Simulation summary

When monoclinic Ag$_{2}$SSiSrTe$_{3}$ in Cm is calculated with PBEsol (remark: doubtful), the hole effective mass (harmonic mean over directions) is 0.676 mₑ.

When orthorhombic GeSb$_{2}$Te$_{4}$ in Pnma is calculated with r2SCAN, the D$_{calc}$ is 5.91 g/cm³, the energy relative to competing phases is 44 meV per atom and the cohesive energy per atom is 2.65 eV per atom. When GeSb2Te4 (stable, layered, R-3m) is measured, the density is 6.467 g/cm³ (calculated from lattice parameters).

We ran r2SCAN on SnSeS in Pmn21 and found that its D$_{calc}$ is 4.85 g/cm³ and its cohesive energy per atom is 3.37 eV per atom.

When a chemically disordered alloy of Sc$_{0.25}$Y$_{0.75}$Al$_{3}$ in Pm-3m is calculated with r2SCAN, the heat of formation is -0.44 eV per atom.

When a (001) slab of monoclinic HfNbS$_{4}$ in P2/m is calculated with r²SCAN+rVV10, the vacuum work function is 5.51 eV.

We ran r²SCAN+rVV10 on monoclinic Ge$_{2}$S$_{6}$Si in C2/c and found that its D$_{calc}$ is 2.92 g/cm³, its energy relative to competing phases is 47 meV per atom and its cohesive energy per atom is 3.96 eV per atom.

We ran MS2 on PtCu3 in Pm-3m and found that its heat of formation is -0.13 eV per atom. In the lab, it shows a formation enthalpy of -43.2 kJ/mol.

When Mg6GaGe2 in Immm is calculated with r2SCAN, the shortest Mg–Ge distance is 2.76 Å and the shortest Mg–Ga distance is 2.77 Å.

When tetragonal GeNi$_{2}$ in P4/nmm is calculated with r2SCAN, the ε$_{1}$ at 633 nm is -3.3 and the ε$_{2}$ at 633 nm is 22.

We ran r2SCAN on monoclinic AuCrSe$_{4}$ in P2/m and found that its phonon free energy at 50 K is 29 meV per atom, its phonon free energy at 100 K is 24 meV per atom, its phonon free energy at 200 K is 3 meV per atom, its phonon free energy at 298 K is -28 meV per atom, its phonon free energy at 600 K is -169 meV per atom and its phonon free energy at 1000 K is -415 meV per atom.

We ran HSE06 on trigonal P$_{2}$Pd$_{2}$Ta in P-3m1 (on the lattice of ZrPd2P2) and found that its electronic density of states near the Fermi level (within about 0.2 eV) is 0.384 states/eV per atom.

We ran r²SCAN shifted to the HSE06 gap on ZnTiN2 in P3m1 and found that its static index of refraction (electronic only) is 3.03, its ε$_{inf}$ is 9.16, its RI at 589 nm is 3.41, its long-wavelength birefringence is 0.289, its Δn(589 nm) is 0.480 and its direct optical absorption onset E$_{onset}$ at 1 μm⁻¹ is 2.49 eV.